La4Al (I4/m) | DFT-r2SCAN | imaginary part of the dielectric constant due to interband transitions at 0.5 eV 89 | imaginary part of the dielectric constant due to interband transitions at 0.75 eV 72 | imaginary part of the dielectric constant due to interband transitions at 1 eV 59 | imaginary part of the dielectric constant due to interband transitions at 1.25 eV 49 | imaginary part of the dielectric constant due to interband transitions at 1.5 eV 40 | imaginary part of the dielectric constant due to interband transitions at 2 eV 25
CsS4Sb2 (P-1, No. 2), n-type conduction | HSE06 + spin-orbit coupling | Seebeck coefficient at 900 K and a carrier concentration of 1e+18 cm⁻³ -615 uV/K | Seebeck coefficient at 900 K and a carrier concentration of 1e+19 cm⁻³ -417 uV/K | Seebeck coefficient at 900 K and a carrier concentration of 1e+20 cm⁻³ -224 uV/K | Seebeck coefficient at 900 K and a carrier concentration of 1e+21 cm⁻³ -68 uV/K
PbSe (P63mc, No. 186), holes | r²SCAN + spin-orbit coupling (remark: The undoped crystal's own electrons and holes change the coefficient by 10 μV/K or more up to 10¹⁸ per cm³ at 300 K, up to 10¹⁹ at 600 K and up to 10²⁰ at 900 K, and the second set's often at heavier doping and lower temperature too. Those values, of which some even have their sign reversed, hang on the gap, and on giving electrons and holes the same relaxation time. r2SCAN usually makes a gap too narrow. HSE06 gives these bands a gap of 0.11 eV) | (S²σ/τ)_max at T = 300 K subject to abs(S) ≥ 100 μV/K 3.9 ×10¹⁰ W/(m K² s) | (S²σ/τ)_max at T = 600 K subject to abs(S) ≥ 100 μV/K 18 ×10¹⁰ W/(m K² s) | (S²σ/τ)_max at T = 900 K subject to abs(S) ≥ 100 μV/K 36 ×10¹⁰ W/(m K² s)
Li4N6Si2Sr3 (C2/m, No. 12), vacancy on the lithium sublattice (V_{Li}) | the study of a defect (r²SCAN+rVV10, against HSE06's band edges, with one trapped carrier's self-interaction removed) | defect formation enthalpy at mid-gap E_F under the growth conditions most favourable to the defect 0.54 eV
InPd3Zr8 (P4/mmm, No. 123) | DFT-r2SCAN | reflectance at 450 nm 58 % | reflectance at 550 nm 60 % | reflectance at 633 nm 61 % | reflectance at 650 nm 61 %
Co2Ge2Ni (Pmma, No. 51) | r²SCAN + spin-orbit coupling | μ₀M_spin 0.15 T
rhombohedral Ba2NF(0001)/tetragonal LaOF(101) | r²SCAN+rVV10 | work of separation (WoS) 0.89 J m⁻² | shortest interfacial contact distance 2.37 angstrom | interface dipole -0.07 eV
PPd5V (P4/mmm, No. 123) | DFT-r2SCAN | mean atomic volume 15 Å³ per atom
CoNi2Te2 (Ibam, No. 72), (010) facet, 15.5 Å slab | DFT-r2SCAN | electronic density of states near the Fermi level (within about 0.2 eV) 0.672 states/eV per atom
AuNi2Sn4 (R-3m, No. 166), silver dopant on a nickel site (Ag_{Ni}), 1/8 substitution | DFT-r2SCAN | electronic density of states near the Fermi level (within about 0.4 eV) 0.369 states/eV per atom
F6TiZn (R-3, No. 148) | DFT-r2SCAN | electron DOS mass m_de 30 m_0 | effective DOS N_c (T = 300 K) 4.1e+21 per cm³ | gap to the next-higher conduction band 0.01 eV | m_h 3.1 m_0 | DOS effective mass m*_DOS (holes) 9.7 m_0 | effective density of states at the valence band edge at 300 K 7.6e+20 per cm³
Ag2MgSiSe4 (I-42m) | r²SCAN+rVV10 | ΔE_hull 55 meV/atom | cohesive energy 3.55 eV per atom | mass per unit volume 4.89 g/cc
Ga3AlN4 (Pm) | DFT-HSE06 | computed smallest valence-to-conduction band separation at the same k-point 3.72 eV | computed E_g^SOC 3.72 eV [observed: Al0.25Ga0.75N (alloy, amorphous): optical gap 4.1 eV (film, from transmission cutoff near 300 nm, UV-visible transmission); Ga3AlN4 (alloy, P63mc): band gap 3.95 eV (film, 106 nm, 300 K, spectroscopic ellipsometry)]
C16H20N2O8 (P-1) | r²SCAN+rVV10 | V_zz(N) -8.49 ×10²¹ V/m² | EFG asymmetry (N) 0.47 | unsigned quadrupole coupling constant (QCC) of N 4.20 MHz | highest N NQR frequency 3.64 MHz
AuCu6Sn5 (P-6m2, No. 187), neutral vacancy on the tin sublattice (V_{Sn}) (site 3 of 3), relative to the pure elements, supercell of 36 atoms | DFT-HSE06 (remark: doubtful: it includes the strain energy of another functional's geometry) | defect formation energy 1.1 eV
AuBa5Zn4 (P4/mmm, No. 123), [100] axis strained by +1.5%, remaining dimensions unchanged | DFT-PBEsol | electronic density of states near the Fermi level (within about 0.2 eV) 0.867 states/eV per atom | elastic strain energy 1.070 meV/atom | axial stress under uniaxial loading (tensile positive) 0.632 GPa
IrTi/HfO2 gate stack | r²SCAN with HSE06 band edges (remark: a learned potential made the glass; doubtful) | hole injection barrier 3.988 eV
Hf6CrMn3Ga2N2 (Imma) | DFT-r2SCAN | bulk modulus 143 GPa
TeSe (P1), As on Se's site, site 1a at 0.73 0.77 0.84 | r²SCAN+rVV10 with HSE06 band edges (remark: further charges may be stable) | charge-state transition level (+1/-1) referenced to the VBM 0.07 eV | charge-state transition level (+1/-1) under the CBM 0.94 eV
Au2Ga2O4Si (P1, No. 1) | DFT-r2SCAN | E_form -1.8 eV per atom
C16H20CaO12P2 (P-1, No. 2) | r²SCAN+rVV10 | average electron effective mass 1.90 m_0
AgBi3S5 (C2/m), electrons | r²SCAN + spin-orbit coupling (remark: The undoped crystal's own electrons and holes change the coefficient by 10 μV/K or more up to 10¹⁹ per cm³ at 600 K and up to 10¹⁹ at 900 K, and the second set's often at heavier doping and lower temperature too. Those values hang on the gap, and on giving electrons and holes the same relaxation time. r2SCAN usually makes a gap too narrow) | Seebeck coefficient at 900 K and a carrier concentration of 1e+18 cm⁻³ -75 uV/K | Seebeck coefficient at 900 K and a carrier concentration of 1e+19 cm⁻³ -147 uV/K | Seebeck coefficient at 900 K and a carrier concentration of 1e+20 cm⁻³ -182 uV/K | Seebeck coefficient at 900 K and a carrier concentration of 1e+21 cm⁻³ -51 uV/K
Cl2H3Rb5 (C2/m, No. 12), (100) facet, 18.7 Å slab | DFT-r2SCAN | surface ionization energy 2.8 eV
gamma-MgH2 (Pbcn) | vdW-DF-C09 | Debye temperature derived from elastic moduli 733.7 K